DFT results

huntite-type cerium scandium borate; DFT-PBE; maximum on-site magnetic moment 0.95 Bohr magnetons; magnetic polarization J 0.05 T; energetic preference for ferromagnetism over the lowest-lying alternative ordering 0.0 meV per magnetic atom
Ba3MgS4 in Pm-3m; DFT-PBE; CBM effective mass 0.17 m₀
rorisite (CaFCl) in P4/nmm; DFT-r2SCAN; volume 17.2 Å³/atom; vs experiment: volume = 17.23 Å³/atom (diffraction)
Mn2SnS4 in Cmmm; r2SCAN+rVV10; DOS effective mass of electrons mde 0.51 m₀; minimum directional electron effective mass 0.37 m₀; heaviest principal electron mass 0.58 m₀; interband spacing to the next-higher band at the electron band edge 1.81 eV; DOS effective mass md* for holes 0.91 m₀; mh* along the lightest direction 0.33 m₀
ZrTaNi2Si2 in P-62m; DFT-r2SCAN; magnetic moment per atom 0.00 μ_B/atom
Ti2Ba3GeO9 in Cm; DFT-r2SCAN; crystal density 6.40 g/cm3; energy relative to competing phases 48 meV atom⁻¹; cohesive energy per atom 6.05 eV per atom
BiOF (bismuth oxyfluoride) in P31m; r2SCAN+D4; crystal density 8.99 g/cm3; energy relative to competing phases 158 meV atom⁻¹; vs experiment: BiOF (zavaritskite, P4/nmm): density = 9 g/cm³ (measured specific gravity)
Li2AuGe in F-43m; MS2; density of states within about 0.2 eV of the Fermi energy 0.251 states/eV per atom; mean Fermi speed 9.960 10⁵ m/s
Li3Mn2NiP3 in P4/nmm, double counting: fixed, kelvin: 600; PBEsol+DMFT at 600 K with a fixed double counting; proportion of states on the magnetic ions at the poorer edge of the DMFT band gap, defined as 0 if the gap is absent or set by a broad band 0.0 %
Al2Ni2Mg3O8 in C2/m; r2SCAN+U; crystal density 4.43 g/cm3; energy relative to competing phases 64 meV atom⁻¹
RuLuB4 in P-62m; DFT-PBE; magnetic moment per atom 0.00 μ_B/atom
W2Ti3O11Cl2 in P2_1; DFT-r2SCAN; E_form -2.64 eV per atom